Calculated properties

At the r²SCAN+rVV10 level, orthorhombic Gd$_{4}$BiO$_{4}$Br (Cmmm) shows a largest site-resolved magnetic moment of 6.85 μB, a saturation magnetization of 0.00 T and an E(lowest non-FM order) − E(FM) of -7 meV per magnetic atom. At the r²SCAN+rVV10 level, tetragonal Ta$_{5}$Ni$_{2}$OsSe$_{2}$ (P4mm) (remark: the magnetic order is undecided) shows a largest site-resolved magnetic moment of 0.27 μB, a saturation magnetization of 0.08 T, an absolute value of the spin polarization at E$_{F}$ of 24 % and an E(lowest non-FM order) − E(FM) of 1 meV per magnetic atom. According to DFT-r2SCAN, orthorhombic CaCuO$_{2}$ (Cmmm) has a largest site-resolved magnetic moment of 0.51 μB, a saturation magnetization of 0.00 T and an E(lowest non-FM order) − E(FM) of -108 meV per magnetic atom. Measurements on CaCuO2 (P4/mmm) find an ordered moment of 0.51 μB (for Cu). At the r²SCAN+rVV10 level, Cu3Mn2O4F2 (P-1) shows a largest site-resolved magnetic moment of 3.27 μB, a saturation magnetization of 0.00 T and an E(lowest non-FM order) − E(FM) of -17.3 meV per magnetic atom. According to r²SCAN+U, RbCr3TeO8 (C2/m) has a largest site-resolved magnetic moment of 2.41 μB, a saturation magnetization of 0.00 T and an E(lowest non-FM order) − E(FM) of -7 meV per magnetic atom. At the DFT-r2SCAN level, orthorhombic Fe$_{2}$VO$_{4}$ (Imma) shows a largest site-resolved magnetic moment of 3.62 μB, a saturation magnetization of 0.32 T and an absolute value of the spin polarization at E$_{F}$ of 10 %. As measured, Fe2VO4 (spinel, Fd-3m) has a saturation moment per atom of 0.109 μB (4 K). According to DFT-r2SCAN, monoclinic NaNd$_{2}$RuO$_{6}$ (P2$_{1}$/c) (remark: 4f moments left out) has a largest site-resolved magnetic moment of 1.59 μB, a saturation magnetization of 0.00 T and an E(lowest non-FM order) − E(FM) of -10 meV per magnetic atom. When it is measured, the ordered moment is 2.31 μB (for Nd, at 4 K, by neutron diffraction, on a powder). At the DFT-PBE level, monoclinic RbGd$_{2}$F$_{7}$ (C2/m) shows a largest site-resolved magnetic moment of 6.83 μB, a saturation magnetization of 0.00 T and an E(lowest non-FM order) − E(FM) of 0.0 meV per magnetic atom. At the DFT-PBE level, trigonal RbEuGdF$_{6}$ (P$\bar{3}$) shows a largest site-resolved magnetic moment of 6.63 μB and a saturation magnetization of 0.00 T. At the r²SCAN+rVV10 level, tetragonal TlAgMn$_{2}$Te$_{4}$ (I$\bar{4}$) shows a largest site-resolved magnetic moment of 4.30 μB, a saturation magnetization of 0.00 T and an E(lowest non-FM order) − E(FM) of -64.3 meV per magnetic atom. At the r²SCAN+U level, Be2MnO3 (Aea2) shows a largest site-resolved magnetic moment of 4.09 μB, a saturation magnetization of 0.00 T and an E(lowest non-FM order) − E(FM) of -27 meV per magnetic atom. According to DFT-PBEsol, cubic U$_{3}$Fe$_{3}$Sb$_{4}$ (I$\bar{4}$3d) (remark: the magnetic order is undecided) has a largest site-resolved magnetic moment of 0.91 μB, a saturation magnetization of 0.01 T, an absolute value of the spin polarization at E$_{F}$ of 53 % and an E(lowest non-FM order) − E(FM) of -3 meV per magnetic atom. According to r²SCAN+rVV10, monoclinic Fe(SCN)$_{2}$ (C2/m) has a largest site-resolved magnetic moment of 3.22 μB, a saturation magnetization of 0.00 T and an E(lowest non-FM order) − E(FM) of -14 meV per magnetic atom. As measured, it has an ordered moment of 4.95 μB (for Fe, 10 K, neutron powder diffraction). According to r²SCAN+U+rVV10, tetragonal SrCoI$_{4}$ (I4$_{1}$/a) has a largest site-resolved magnetic moment of 2.61 μB, a saturation magnetization of 0.00 T and an E(lowest non-FM order) − E(FM) of -4 meV per magnetic atom. At the DFT-r2SCAN level, monoclinic CaCu(CO$_{3}$)$_{2}$ (P2$_{1}$/c) (remark: the magnetic order is undecided) shows a largest site-resolved magnetic moment of 0.70 μB, a saturation magnetization of 0.11 T and an E(lowest non-FM order) − E(FM) of 0.0 meV per magnetic atom. At the DFT-r2SCAN level, tetragonal BaCr$_{2}$OS$_{2}$ (P4/mmm) shows a largest site-resolved magnetic moment of 2.87 μB, a saturation magnetization of 0.00 T, an absolute value of the spin polarization at E$_{F}$ of 0.0 % and an E(lowest non-FM order) − E(FM) of -208 meV per magnetic atom.